Calculated properties

SnFe3Ge (R-3m); r2SCAN; mean atomic volume: 15.3 Å³ per atom
SrGa4 (I4/mmm); PBEsol; mean atomic volume: 20.6 Å³ per atom [experimental value: volume = 21.19 Å³/atom (diffraction)]
ordered InTe0.5S2.5 (P-1); HSE06+D3; mean atomic volume: 22.9 Å³ per atom
delafossite CoPdO2 (R-3m); r2SCAN+D4; mean atomic volume: 10.2 Å³ per atom
AlPtNiTi (F-43m), 8 GPa; EAM (force field); mean atomic volume: 13.9 Å³ per atom
Nb2WGe2 (P4/mbm); SOGGA; mean atomic volume: 15.8 Å³ per atom
CaZnSiP2Te (R3m); r2SCAN; mean atomic volume: 22.7 Å³ per atom
SnAu4 (C2/m); r2SCAN; mean atomic volume: 18.7 Å³ per atom
MnTa2 (I4/mmm); AM05; mean atomic volume: 15.1 Å³ per atom
AlNaPH (P63mc), 7.5 GPa; PBEsol; mean atomic volume: 14.8 Å³ per atom
PaY2Tl3S6 (C2/m); r2SCAN+rVV10; mean atomic volume: 26.8 Å³ per atom
ordered Mg0.2Hg0.8S0.2Te0.8 (I-4m2), (001) plane strained biaxially by +0.75%; r2SCAN; mean atomic volume: 33.2 Å³ per atom
Tl2Te (thallium(I) telluride) (P-3m1); r2SCAN+rVV10; mean atomic volume: 34.5 Å³ per atom [experimental value: Tl2Te (C2/c): volume = 32.68 Å³/atom (293 K, diffraction)]
Hf2IrSi2 (C2/m), at 4 GPa; PBEsol; mean atomic volume: 15.9 Å³ per atom
Ti3C (Immm); r2SCAN; mean atomic volume: 14.6 Å³ per atom
KC (Immm); PBEsol; mean atomic volume: 25.6 Å³ per atom [experimental value: KC (C2/m): volume = 32.07 Å³/atom (diffraction)]